{"formula": "L12 NbRu3", "xc": "DFT (r2SCAN)", "net magnetization [Bohr magnetons per atom]": 0.00}
{"formula": "potassium iododichloride", "sg": "R-3m, rhombohedral", "xc": "GW (G0W0 from PBE)", "computed direct band gap [eV]": 4.593}
{"formula": "VReCl6", "sg": "P312", "xc": "r²SCAN+U fit to orders", "Weiss temperature θ from a fit to spin-configuration energies [K]": -264, "mean-field Néel temperature T_N from energy mapping [K]": 231}
{"formula": "BiCs2Na", "sg": "P6_3/mmc, hexagonal", "case": "temperature: 300", "xc": "PET-OMAD, anharmonic (SCPH), static frequency at 300 K (on a structure that the potential relaxed and DFT didn't)", "static-limit frequency of the softest q = 0 optical phonon at room temperature from SCPH with a machine-learned force field [cm⁻¹]": 25}
{"formula": "O3-NaO2Rh", "xc": "DFT (PBEsol)", "average volume per atom [Å3/atom]": 10.8, "observed": "volume 10.75 Å³/atom (diffraction)"}
{"formula": "ReZn6", "sg": "Fm-3m, cubic", "xc": "DFT (r2SCAN)", "average volume per atom [Å3/atom]": 15.1}
{"formula": "Al2LiRu", "sg": "Fm-3m, cubic", "xc": "DFT (PBE)", "D_calc [g cm⁻³]": 4.91, "E_hull (compound itself excluded from the hull) [meV/atom]": 13, "E_coh [eV per atom]": 4.29, "total DOS at the Fermi energy [per eV per atom]": 0.39}
{"formula": "MgSc", "sg": "Pm-3m, cubic", "case": "keeping the ScAg lattice", "xc": "DFT (PBEsol)", "B0 [GPa]": 86}
{"formula": "TiSiC2", "sg": "P-4m2", "case": "-2% biaxial strain in the (110) plane", "xc": "MACE-MPA-0 (machine-learned potential)", "average volume per atom [Å3/atom]": 11.7}
{"formula": "B2CoNi", "sg": "Pmn2_1, orthorhombic", "xc": "DFT (r2SCAN)", "ΔEf [eV per atom]": -0.26}
{"formula": "AgTe2Y", "sg": "P3m1, trigonal", "case": "temperature: 600, bands: hse06, doping: 20", "xc": "Boltzmann transport at a constant relaxation time (r²SCAN's bands fitted to HSE06's, with spin-orbit coupling)", "thermopower at 600 K for electron doping of 10²⁰ cm⁻³ within the constant scattering time approximation [μV/K]": -294, "n-type conductivity mass at 600 K and a doping level of 10²⁰ cm⁻³ [m₀]": 0.70, "complexity factor (n-type, 10²⁰ carriers/cm³, 600 K)": 5.8, "doping-optimized n-type power factor at 600 K for a 10 fs scattering time [μW/(cm K²)]": 58.2, "best-axis power factor S²σ at optimal electron doping at 600 K for a relaxation time of 10 fs [μW/(cm K²)]": 86.1, "peak σS² along the most favorable axis relative to σS² along the least favorable axis at equal n-type doping (600 K)": 18.7}
{"formula": "O3ScTi", "sg": "Pnma, orthorhombic", "xc": "DFT (r2SCAN)", "net magnetization [Bohr magnetons per atom]": 0.20}